PET-OMat-S (machine-learned potential) run on CaLa2AgAl3Ge2 (Amm2) (remark: without LO-TO splitting) finished: highest Γ-point phonon frequency = 250 cm⁻¹
LDA run on GaTe (R-3m) (remark: without LO-TO splitting) finished: highest Γ-point phonon frequency = 290 cm⁻¹ [lab value: GaTe (monoclinic, C2/m): highest zone-centre phonon = 283.8 cm⁻¹ (angle-resolved polarized Raman)]
r²SCAN run on PdSe2F (C2221) (remark: without LO-TO splitting) finished: highest Γ-point phonon frequency = 313 cm⁻¹
r2SCAN+rVV10 run on SnSeTe (P63mc), cell parameters taken from TiSeTe (remark: without LO-TO splitting) finished: highest Γ-point phonon frequency = 243 cm⁻¹
PET-OMat-S+D3(BJ) (machine-learned potential) run on Al3B2As5 (Imm2) (remark: without LO-TO splitting) finished: highest Γ-point phonon frequency = 609 cm⁻¹
PET-MAD-S 1.6 (machine-learned potential) run on FrKBr2 (R-3m) (remark: without LO-TO splitting) finished: highest Γ-point phonon frequency = 107 cm⁻¹
rVV10 run on Hf2ZrRh (P4/mmm) (remark: without LO-TO splitting) finished: highest Γ-point phonon frequency = 184 cm⁻¹
r²SCAN run on LiCu3 (Pm-3m), +3.6% shear strain between [110] and [001] (remark: without LO-TO splitting) finished: highest Γ-point phonon frequency = 445 cm⁻¹
PET-OMat-S (machine-learned potential) run on Rb2AuCl (R3m) (remark: without LO-TO splitting) finished: highest Γ-point phonon frequency = 107 cm⁻¹
PBEsol run on Ni2PtAg3Bi6 (R-3), +0.5% biaxial strain in the (0001) plane (remark: without LO-TO splitting) finished: highest Γ-point phonon frequency = 178 cm⁻¹
r²SCAN run on Al6P3AsSb2 (P3m1) (remark: without LO-TO splitting) finished: highest Γ-point phonon frequency = 452 cm⁻¹
r²SCAN run on AgRuF6 (R-3) (remark: without LO-TO splitting) finished: highest Γ-point phonon frequency = 624 cm⁻¹
PET-OMAD-S (machine-learned potential) run on Cd2Pb3S3Se2 (Imm2) (remark: without LO-TO splitting) finished: highest Γ-point phonon frequency = 247 cm⁻¹
r²SCAN run on PdIn (Pm-3m), +2% biaxial strain in the (111) plane (remark: without LO-TO splitting) finished: highest Γ-point phonon frequency = 153 cm⁻¹
HSE06 run on MnCoPtNi (Pmmm) (remark: without LO-TO splitting) finished: highest Γ-point phonon frequency = 253 cm⁻¹
r²SCAN run on MgB2GeO6 (R-3), (11-20) plane strained biaxially by +1.5% (remark: without LO-TO splitting) finished: highest Γ-point phonon frequency = 1245 cm⁻¹
PBEsol run on Nb2Ni (I4/mcm), +2.4% biaxial strain in the (100) plane (remark: without LO-TO splitting) finished: highest Γ-point phonon frequency = 281 cm⁻¹
PET-OMAD-S (machine-learned potential) run on Si2Ge3C (Cm) (remark: without LO-TO splitting) finished: highest Γ-point phonon frequency = 706 cm⁻¹
PET-OMat-S (machine-learned potential) run on ZrPtSi (P63mc) (remark: without LO-TO splitting) finished: highest Γ-point phonon frequency = 316 cm⁻¹
PBEsol run on InNbO4 (P2/c), +3% shear, axes [100] and [010] (remark: without LO-TO splitting) finished: highest Γ-point phonon frequency = 791 cm⁻¹ [lab value: unstrained InNbO4 (P2/c): highest zone-centre phonon = 817 cm⁻¹ (powder, Raman spectroscopy)]
r²SCAN run on gamma-PbGe4O9 (remark: without LO-TO splitting) finished: highest Γ-point phonon frequency = 918 cm⁻¹
SevenNet-0 (machine-learned potential) run on Be2ZnCdTe4 (Pc) (remark: without LO-TO splitting) finished: highest Γ-point phonon frequency = 426 cm⁻¹
rVV10 run on TiMo3S4Te4 (P3m1), under uniaxial strain of -0.5% in the [11-20] direction (remark: without LO-TO splitting) finished: highest Γ-point phonon frequency = 402 cm⁻¹
SevenNet-0 (machine-learned potential) run on Ti2GeN (R-3m) (remark: without LO-TO splitting) finished: highest Γ-point phonon frequency = 552 cm⁻¹
r²SCAN run on Cs2GeP4O13 (P-1) (remark: without LO-TO splitting) finished: highest Γ-point phonon frequency = 1322 cm⁻¹
PET-OMat-S (machine-learned potential) run on TaCo2In (P4/mmm) (remark: without LO-TO splitting) finished: highest Γ-point phonon frequency = 212 cm⁻¹
r2SCAN+rVV10 run on ZnSiP (Cm) (remark: without LO-TO splitting) finished: highest Γ-point phonon frequency = 491 cm⁻¹
PET-OMat-S (machine-learned potential) run on TiMnIrPd (P42/mmc) (remark: without LO-TO splitting) finished: highest Γ-point phonon frequency = 278 cm⁻¹
PET-OMat-S (machine-learned potential) run on PtCo3Al4 (P4/mmm) (remark: without LO-TO splitting) finished: highest Γ-point phonon frequency = 382 cm⁻¹
PBEsol run on Rb2ZnH4 (I4/mmm) (remark: without LO-TO splitting) finished: highest Γ-point phonon frequency = 1097 cm⁻¹
SevenNet-l3i5 (machine-learned potential) run on D03 Fe3Ga (remark: without LO-TO splitting) finished: highest Γ-point phonon frequency = 238 cm⁻¹
r2SCAN+U run on Na2Co(SeO4)2·2H2O (P-1) (remark: without LO-TO splitting) finished: highest Γ-point phonon frequency = 3407 cm⁻¹